Calculations on conduction electrons in orthorhombic Be1 Hg2 Te3 [Cmc2$_1$] with r2SCAN + SOC (remark: The undoped crystal's own electrons and holes change the coefficient by 10 μV/K or more up to 10¹⁸ per cm³ at 900 K, and the second set's often at heavier doping and lower temperature too. Those values hang on the gap, and on giving electrons and holes the same relaxation time. r2SCAN usually makes a gap too narrow. HSE06 gives these bands a gap of 0.93 eV) yield a Seebeck coefficient at 600 K (doping 1e+18 per cm³) of -279 μV/K, a Seebeck coefficient at 600 K (doping 1e+19 per cm³) of -142 μV/K and a Seebeck coefficient at 600 K (doping 1e+20 per cm³) of -96 μV/K.

With r2SCAN+rVV10 with HSE06 band edges, we obtain for the Si$_2$N$_2$O (110)/La$_2$O$_2$S (0001) interface a valence offset (film less substrate) of -0.08 eV and a conduction offset (film less substrate) of 2.49 eV.

Calculations on stishovite (SiO$_2$) [P4$_2$/mnm] with r2SCAN meta-GGA yield a bulk over shear modulus of 1.37, a longitudinal sound speed of 12.0 km/s, a transverse sound speed of 7.28 km/s, a mean sound speed of 8.04 km/s, a Debye temperature of 1208 K and a minimum lattice thermal conductivity of 3.8 W/(m K). In the lab, it shows a longitudinal speed of sound of 11.92 km/s (stishovite, 300 K), a transverse speed of sound of 7.12 km/s (stishovite, polycrystal, 298 K, ultrasonic interferometry), a mean speed of sound of 7.864 km/s (measured elastic constants) and a Debye temperature of 1152 K (stishovite, 298 K).

Calculations on the (100) surface of zircon-type ScVO4 [I41/amd] with band alignment in G0W0 (on r2SCAN's bands) yield a surface ionisation energy by G0W0 at the most stable face of 9.15 eV and a surface electron affinity by G0W0 at the most stable face of 4.46 eV.

Calculations on antimony-121 Mössbauer spectra of orthorhombic Cd1 Cs2 Sb2 Zn1 [Ibam] with r2SCAN+rVV10 yield an isomer shift against InSb (Sb) of 0.47 mm/s, a quadrupole coupling (Sb) of 2.92 mm/s, a field gradient Vzz (Sb) of -6.67 ×10²¹ V/m² and a field gradient's asymmetry (Sb) of 0.27.

With DFT (PBEsol), we obtain for HfVSi [Pnma] a formation energy of -0.8 eV/atom.

Calculations on a (110)-oriented chalcopyrite MgSiAs$_2$ surface (terminated by As over MgSi) with r2SCAN meta-GGA yield an outer atoms move out from slab middle (As) of 0.29 Å.

Calculations on monoclinic In1 N1 Ti3 [C2/m] with r2SCAN meta-GGA yield a bulk modulus of 142 GPa.

Calculations on V5Cr4Fe [P4/mmm] with r2SCAN meta-GGA yield a field gradient Vzz (Fe) of -2.75 ×10²¹ V/m² and a field gradient's asymmetry (Fe) of 0.00.

Calculations on Cs2TlAlF6 [Fm-3m] with r2SCAN meta-GGA yield a mean Bader charge (Cs) of 0.92 e, a mean Bader charge (Tl) of 0.88 e, a mean Bader charge (Al) of 2.63 e and a mean Bader charge (F) of -0.89 e.

Calculations on cubic S4 Se4 Si1 V4 [F-43m] with r2SCAN meta-GGA yield a field gradient Vzz (Se) of 27.3 ×10²¹ V/m², a field gradient's asymmetry (Se) of 0.01, a field gradient Vzz (S) of -2.96 ×10²¹ V/m², a field gradient's asymmetry (S) of 0.13, a quadrupole coupling size (S) of 4.97 MHz and a highest NQR line (S) of 2.49 MHz.

Calculations on a (221)-oriented B2 ScPd surface with r2SCAN meta-GGA yield a surface energy of 1.4 J/m2.